Simulation summary

| compound | space group | method | remark | result | experimental value |
|---|---|---|---|---|---|
| NiCo2Ta2Si | C2/m, No. 12 | r2SCAN | - | largest atom-resolved magnetic moment 0.37 μ_B; saturation magnetisation μ_0M_s 0.21 T; magnitude of the spin polarisation P at the Fermi energy 16 %; energy by which FM order is favored over the best competing order 13 meV per magnetic atom | - |
| AlFeSm | Amm2, No. 38 | r2SCAN | 4f moments left out | largest atom-resolved magnetic moment 2.81 μ_B; saturation magnetisation μ_0M_s 0.00 T; magnitude of the spin polarisation P at the Fermi energy 0.0 %; energy by which FM order is favored over the best competing order -65 meV per magnetic atom | - |
| NaFeGaF6 | P42nm | r2SCAN | the magnetic order is undecided | largest atom-resolved magnetic moment 3.46 μ_B; saturation magnetisation μ_0M_s 0.43 T; energy by which FM order is favored over the best competing order 0.0 meV per magnetic atom | - |
| Lu2FeAlO6 | P21/c | r2SCAN | - | largest atom-resolved magnetic moment 3.91 μ_B; saturation magnetisation μ_0M_s 0.00 T; energy by which FM order is favored over the best competing order -12 meV per magnetic atom | - |
| MnVP | P-62m, No. 189 | r2SCAN | - | largest atom-resolved magnetic moment 2.45 μ_B; saturation magnetisation μ_0M_s 0.23 T; magnitude of the spin polarisation P at the Fermi energy 9 %; energy by which FM order is favored over the best competing order -154 meV per magnetic atom | - |
| vanadium ferrite | C2/m, No. 12 | r2SCAN+U | - | largest atom-resolved magnetic moment 3.71 μ_B; saturation magnetisation μ_0M_s 0.15 T; energy by which FM order is favored over the best competing order -149 meV per magnetic atom | Fe2VO4 (spinel, Fd-3m): saturation moment per atom 0.109 μB (4.2 K) |
| strontium ferrate(IV) | P6_3/mmc, No. 194 | r2SCAN | - | largest atom-resolved magnetic moment 3.54 μ_B; saturation magnetisation μ_0M_s 0.68 T; magnitude of the spin polarisation P at the Fermi energy 100 %; energy by which FM order is favored over the best competing order 7 meV per magnetic atom | SrFeO3 (Pm-3m): saturation moment per atom 0.7 μB (in a saturating field, 4 K, pulsed-field magnetization along [111]); SrFeO3 (cubic perovskite, Pm-3m): ordered moment 2.7 μB (for Fe, spiral order, near-stoichiometric oxygen) |
| VCdO3 | Cmcm, No. 63 | r2SCAN | - | largest atom-resolved magnetic moment 0.71 μ_B; saturation magnetisation μ_0M_s 0.00 T; energy by which FM order is favored over the best competing order -1 meV per magnetic atom | VCdO3 (Pnma): net moment 0.2 μB/atom (roughly, at 2 K, by SQUID magnetometry, on a polycrystal) |
| BiEuO2I | Cmcm, No. 63 | PBE | - | largest atom-resolved magnetic moment 6.60 μ_B; saturation magnetisation μ_0M_s 0.70 T; magnitude of the spin polarisation P at the Fermi energy 86 %; energy by which FM order is favored over the best competing order 2 meV per magnetic atom | - |
| FeMn2As | Cmcm, No. 63 | r2SCAN | - | largest atom-resolved magnetic moment 3.82 μ_B; saturation magnetisation μ_0M_s 0.00 T; magnitude of the spin polarisation P at the Fermi energy 0.0 %; energy by which FM order is favored over the best competing order -113 meV per magnetic atom | - |
| AuSc2Ge | Fm-3m, No. 225 | PBE | - | largest atom-resolved magnetic moment 0.15 μ_B; saturation magnetisation μ_0M_s 0.07 T; magnitude of the spin polarisation P at the Fermi energy 41 %; energy by which FM order is favored over the best competing order 3 meV per magnetic atom | - |
| KFePdO4 | P2/m | r2SCAN | - | largest atom-resolved magnetic moment 3.95 μ_B; saturation magnetisation μ_0M_s 0.59 T; energy by which FM order is favored over the best competing order 361 meV per magnetic atom | - |
| olivine LFP | - | r2SCAN | - | largest atom-resolved magnetic moment 3.39 μ_B; saturation magnetisation μ_0M_s 0.00 T; energy by which FM order is favored over the best competing order -20 meV per magnetic atom | ordered moment 3.93 μB (olivine, single crystal, for Fe, 10 K, single-crystal neutron diffraction), saturation moment per atom 0.6286 μB (orthorhombic olivine, single crystal, in a saturating field, 5 K, pulsed-field magnetization) |
| La3Si3F2 | Cmcm | r2SCAN+rVV10 | the magnetic order is undecided | largest atom-resolved magnetic moment 0.22 μ_B; saturation magnetisation μ_0M_s 0.05 T; magnitude of the spin polarisation P at the Fermi energy 4 %; energy by which FM order is favored over the best competing order 0.0 meV per magnetic atom | - |
| VCrO3 | R32, No. 155 | r2SCAN+U | - | largest atom-resolved magnetic moment 2.45 μ_B; saturation magnetisation μ_0M_s 0.00 T; energy by which FM order is favored over the best competing order -21 meV per magnetic atom | - |
| HfMnPt2 | I4/mmm | r2SCAN | - | largest atom-resolved magnetic moment 4.08 μ_B; saturation magnetisation μ_0M_s 0.00 T; magnitude of the spin polarisation P at the Fermi energy 0.0 %; energy by which FM order is favored over the best competing order -15 meV per magnetic atom | - |
| orthorhombic BiNiO3 | Pnma | r2SCAN+U | - | largest atom-resolved magnetic moment 1.63 μ_B; saturation magnetisation μ_0M_s 0.00 T; magnitude of the spin polarisation P at the Fermi energy 0.0 %; energy by which FM order is favored over the best competing order -72 meV per magnetic atom | BiNiO3 (P-1): ordered moment 1.76 μB (for Ni, 5 K, neutron powder diffraction) |
| WGd2O6 | P2_12_12_1, No. 19 | r2SCAN+U | - | largest atom-resolved magnetic moment 6.86 μ_B; saturation magnetisation μ_0M_s 0.00 T | - |
| GdN3H6 | R-3c, No. 167 | r2SCAN+rVV10 | - | largest atom-resolved magnetic moment 6.91 μ_B; saturation magnetisation μ_0M_s 0.00 T; energy by which FM order is favored over the best competing order -1 meV per magnetic atom | - |
| TiGaF6 | P-1, No. 2 | r2SCAN+U | - | largest atom-resolved magnetic moment 0.72 μ_B; saturation magnetisation μ_0M_s 0.12 T; energy by which FM order is favored over the best competing order 0.0 meV per magnetic atom | - |
| MgBiF6 | R-3, No. 148 | r2SCAN | - | largest atom-resolved magnetic moment 0.15 μ_B | - |
| NaMnVO4 | Cmcm | r2SCAN+U | - | largest atom-resolved magnetic moment 3.98 μ_B; saturation magnetisation μ_0M_s 0.00 T; energy by which FM order is favored over the best competing order -12 meV per magnetic atom | - |
| RuPuB2 | Pnma, No. 62 | PBE | - | largest atom-resolved magnetic moment 4.21 μ_B; saturation magnetisation μ_0M_s 1.02 T; magnitude of the spin polarisation P at the Fermi energy 85 %; energy by which FM order is favored over the best competing order 48 meV per magnetic atom | - |